[r2SCAN+U] Lu2MgWO6 (P1): volume = 11.8 Å³ per atom
[PET-OMat (a learned potential that was trained on PBE), at its own relaxed structure and not DFT's] monoclinic TaNi3: volume = 12.3 Å³ per atom [expt.: TaNi3 (Pmmn): volume 12.34 Å³/atom (diffraction)]
[r2SCAN+rVV10] AuTeSe4 (C2/m): volume = 25.7 Å³ per atom
[r2SCAN+rVV10] C18H12Br2N2Pd (P-1): volume = 11.2 Å³ per atom
[MEAM (force field)] Ti5Ni3 (P4/mmm), +1.2% (001) biaxial strain: volume = 14.3 Å³ per atom
[r2SCAN+SOC] Zr2InC MAX phase: volume = 18.4 Å³ per atom
[r2SCAN meta-GGA] Sc3PdSi3 (C2/m): volume = 17.5 Å³ per atom
[TPSS] MgMoRuIr (F-43m): volume = 14.8 Å³ per atom
[r2SCAN+U] PbBiNiNbO6 (R3): volume = 12.9 Å³ per atom
[HSEsol] Ga2GeTe (I-42d): volume = 25.9 Å³ per atom
[HSE06+D3] zinc-blende InAs (F-43m): volume = 27.3 Å³ per atom [expt.: volume 27.79 Å³/atom (diffraction)]
[r2SCAN+rVV10] Cs2Np2S5 (Cmce): volume = 27.4 Å³ per atom
[rVV10] In2PbF4 (I4/mmm): volume = 19.8 Å³ per atom
[HSE06 hybrid DFT] B3 AlSb: volume = 29.4 Å³ per atom [expt.: volume 28.86 Å³/atom (diffraction)]
[PET-OMat-S (machine-learned potential)] Ba4ZnCd (Cmmm), -3% (001) biaxial strain: volume = 43.7 Å³ per atom
[DFT (PBEsol)] In3GaGe4O14 (R-3m): volume = 10.3 Å³ per atom